Within LDA, rhombohedral GaOF (R3m) (pressure: 6 GPa) is found to have a lowest Γ-point phonon frequency excluding acoustic modes (imaginary reported as negative) of 241.2 cm^-1. Within r2SCAN, As 3d in chalcopyrite zinc tin diarsenide (reference: arsenic, in space group 166) is found to have a binding energy with respect to the top of the valence band of 40.52 eV, a core-electron binding energy shift (ΔCEBE) of -1.18 eV, an initial-state shift of -1.36 eV and a final-state contribution to the CLS of 0.18 eV. orthorhombic MgCdAt₄ (P222₁) ((4+4) SL) was studied in HSE06, where its ρ equals 5.559 g/cc, its average nearest-neighbor distance equals 2.869 angstrom, its cell length a equals 6.891 angstrom, its cell parameter along the b axis equals 24.58 angstrom, its c lattice constant equals 6.889 angstrom and its average distance from Mg to its 4 nearest neighbors equals 2.844 angstrom. Within r2SCAN, cubic cesium magnesium ferrocyanide (Fm3̄m) is found to have an EFG asymmetry parameter η at the N site of 0.00, an absolute value of the nuclear quadrupole coupling constant of nitrogen of 3.03 MHz and a frequency of the uppermost N NQR line of 2.27 MHz. triclinic Mg₂MnVO₆ (P1) was studied in r2SCAN + SOC, where its Mn orbital moment for magnetization along [−0.71 1 −0.56] equals -0.022 μB and its V orbital moment for magnetization along [−0.71 1 −0.56] equals -0.005 μB. Ba on the K site in orthorhombic KBaVO₄ (Pnma) was studied in r2SCAN, against HSE06's band edges, where its depth of the donor charge transition level from the CBM equals 1.41 eV and its depth of the defect's deepest level from the nearer band edge equals 1.41 eV. Within r2SCAN, monoclinic Sc₂PdZn₆ (C2/m) is found to have a G of 26.2 GPa, a Young's modulus (Y) of 72.2 GPa, a Poisson's ratio of 0.38, a ρ of 6.72 g/cc, a bulk modulus −V(∂P/∂V) of 99.2 GPa and a universal anisotropy index (5G_V/GR + KV/KR − 6) of 3.8. Within r2SCAN, orthorhombic IrZn₃ (Pmmn) is found to have a perceptual lightness L* of 80, an a* of 0.00, a colour coordinate b* of 5 and a chroma in the CIE L*a*b* colour space of 5. Within GW (G0W0@r2SCAN), monoclinic BaBiBS₄ (C2/m) is found to have a calculated VBM–CBM gap of 3.24 eV. Measurements on it find a band gap of 2.34 eV (experimental value quoted from Geng et al.). Within r2SCAN+rVV10, triclinic RbBi₂Br₇ (P1̄) is found to have a calculated SOC-corrected minimum direct gap of 2.44 eV. monoclinic Bi₂VSbO₈ (P2/c) ((2+2) SL) was studied in HSE06, where its formation energy equals -1.63 eV per atom. Cmc21 Bi2GeO5(100) on C2/m As2Te3(001) was studied in r2SCAN+rVV10, where its work of separation W_sep equals 0.382 J/m^2, its shortest interatomic distance across the interface equals 2.57 angstrom and its interface dipole equals 0.227 eV. Within HSE06, the (0 0 1) surface plane of monoclinic TaIrO₄ (C2/m) (thickness t = 12.7 Å) is found to have a conduction band minimum below the vacuum level of 3.13 eV. tetragonal HfZnGa₂ (P4/mmm) was studied in r2SCAN, where its density of states at the Fermi energy including spin-orbit interaction equals 0.24 per eV per atom. Within r2SCAN+rVV10, trigonal Cs₃Rb₂NaAs₂ (P3m1) is found to have an energy separation between the two highest valence bands of 0.02 eV. Within r2SCAN, Gd11Y5O24 (C2) (at 300 K) is found to have a 100 × F_cubic/F_harmonic at classical thermal displacements of 15, a percentage contribution of four-phonon processes to the scattering of heat-carrying phonons of 2 and a coherence contribution to lattice thermal conductivity in percent of 6.